At the r2SCAN level, tetragonal WGe2 (#139) shows a lowest optical-branch frequency at the BZ center (negative for an imaginary mode) of 167.9 cm^-1.
At the r²SCAN+rVV10 level, neutral V(As) in tetragonal ordered InSb0.5As0.5 (#122) (As-rich) shows an unrelaxed defect formation energy of 2.70 eV.
According to r2SCAN, rhombohedral GaCu8Mg3 (#160) has an unscreened plasma energy of the conduction electrons of 6.07 eV, a minimum Drude plasma frequency over polarization directions of 5.80 eV, a lowest-energy plasmon of 11.98 eV, a −ε1/ε2 at 633 nm of 0.80, a fraction of incident sunlight absorbed by an opaque specimen of 22 % and a daylight transmission at 10 nm thickness of 29 %.
At the r2SCAN level, Te in place of As or P at the interface of In0.5Ga0.5As on InP(001) (1.43×10¹⁴ per cm²) shows a segregation energy from bulk InP of -0.11 eV, a segregation energy from bulk In0.5Ga0.5As of 0.09 eV and a solute energy within In0.5Ga0.5As referenced to that within InP of -0.20 eV.
At the r²SCAN with HSE06 band edges level, C(i) in tetragonal HfO2 (#137) shows a (+/0) donor level above the valence band of 4.02 eV.
At the r²SCAN+rVV10 level, C26H32N4O8Zn (P-1) shows an EFG tensor eigenvalue Vzz for Zn of 10.6 ×10²¹ V/m², a Zn quadrupolar asymmetry parameter ηQ of 0.24, a magnitude of CQ(Zn) of 31.4 MHz and a maximum zinc nuclear quadrupole resonance (NQR) frequency of 9.32 MHz.
At the MVS level, tetragonal ordered Cs0.5K0.5CaBi (#99) shows a median optical transition energy of 4.181 eV.
At the HSE06 + SOC level, orthorhombic Bi4O4Se3 (#38) shows a S (undoped, 600 K) of 204 uV/K and a S (undoped, 900 K) of 128 uV/K.
According to r²SCAN and HSE06, orthorhombic MnCaOSe (#36) has an elastic stiffness C11 of 111 GPa, an elastic stiffness C12 of 54.1 GPa, an elastic stiffness C13 of 32.9 GPa, an elastic stiffness C22 of 94.2 GPa, an elastic stiffness C23 of 40.5 GPa and an elastic stiffness C33 of 128 GPa.
According to r2SCAN, orthorhombic Sc3C4 (#63) has a net magnetic moment μ of 0.00 μB per atom.
At the PET-OMat-S (machine-learned potential) level, half-Heusler FeTaSb (#216) shows a lowest optical-branch frequency at the BZ center (negative for an imaginary mode) of 173.1 cm^-1, an average lattice thermal conductivity at 300 K of 23.35 W/m·K and a mean κ_lat of the monoisotopic crystal at T = 300 K of 23.52 W/m·K. As measured, it has a thermal conductivity of 8.8 W/(m K) (polycrystal, 295 K, laser flash).
According to r²SCAN+U, orthorhombic AlCuKF6 (#62) has an E above hull of 0.0 meV/atom and a crystal density of 3.55 g cm⁻³.